DFT results

Q: What does r²SCAN give for strontium aluminate (SrAl2O4) in P6$_{3}$?
A: The C$_{V}$,m at 50 K is 22.4 J/(mol K), the C$_{V}$,m at 100 K is 51.8 J/(mol K), the C$_{V}$,m at 200 K is 94.5 J/(mol K), the C$_{V}$,m at 298 K is 121.8 J/(mol K), the C$_{V}$,m at 600 K is 156.1 J/(mol K) and the C$_{V}$,m at 1000 K is 167.3 J/(mol K).
In experiments on SrAl2O4 (SOL-A), the heat capacity is 28.449 cal/(mol K) (298 K).

Q: What does r2SCAN+rVV10 give for vanadium ditelluride (VTe2) in C2/m?
A: The C$_{V}$,m at 50 K is 31.2 J/(mol K), the C$_{V}$,m at 100 K is 55.2 J/(mol K), the C$_{V}$,m at 200 K is 68.7 J/(mol K), the C$_{V}$,m at 298 K is 72.0 J/(mol K), the C$_{V}$,m at 600 K is 74.1 J/(mol K) and the C$_{V}$,m at 1000 K is 74.7 J/(mol K).
In the lab, it shows a heat capacity of 74.37 J/(mol K) (298.15 K, calorimetry).